Calculated properties

Crystal; Space group; System; lab value; Theory; Calculated band gap [eV]
AuRbSe; #63; -; -; r2SCAN+rVV10; 2.10
Fe2O3; #187; -; Fe2O3 (R-3c): band gap = 2.1 eV (300 K); r2SCAN+U; 2.82
AlIrRuZr; #44; -; -; HSE; 0.70
ordered Cs0.5K1.5S; #115; on the lattice of CsRb3S2; -; r²SCAN; 2.17
ordered Ba0.2Sr0.8O; #166; -; -; r2SCAN+rVV10; 3.35
NiCo3; #221; -; -; GGA-PBEsol; 0.00
BaSr3Cd4Bi4S2; Amm2; -; -; r²SCAN; 0.00
Ag3KSe2; #12; -; optical gap = 1.0 eV (roughly, an indirect gap, at an unstated temperature, by UV–vis spectroscopy); HSE; 0.74
CdBaAsF; #129; +1.5% uniaxial strain along [001]; -; DD-RSH-CAM; 1.97
ilmenite-type ZnGeO3; -; -; -; an optimally tuned hybrid with spin-orbit coupling; 5.18
C2F6S; #11; -; -; evGW0@r2SCAN; 9.37
MgKAsTe3; #11; -; -; r2SCAN+rVV10; 1.11
Zr4CTe5; #12; -; -; HSE; 0.00
AuCs2Br; #166; on the lattice of Cs2AuCl; -; vdW-DF2; 2.76
Sn2In2AuSb; #10; 1 + 1 superlattice; -; rev-vdW-DF2; 0.00
Li2ZrBr6; P-31m; -; -; RS-DDH; 4.55
CdAs2; #96; -; CdAs2 (tetragonal, I4122): band gap = 1.0 eV; r2SCAN-L; 0.95
Fe5Sn(PO4)6; R3; -; -; HSE; 1.28
C5H7N3O3; #14; at 2 GPa; -; HSE06+D3(BJ); 2.94
Li4PbNiO6; C2; -; -; HSE; 2.92
C26H26Cu2N8O8; #2; -; -; HSE; 3.91
AlB2-type CrB2; -; +3% biaxial strain in the (0001) plane; unstrained CrB2 (P6/mmm): band gap = 0 eV (a metal, no gap); GGA-PBEsol; 0.00
Ta2AgNaN4; #5; I-4 order; -; GW (G₀W₀@r2SCAN); 2.74
LiTlThCl6; P-31c; -; -; HSE; 5.21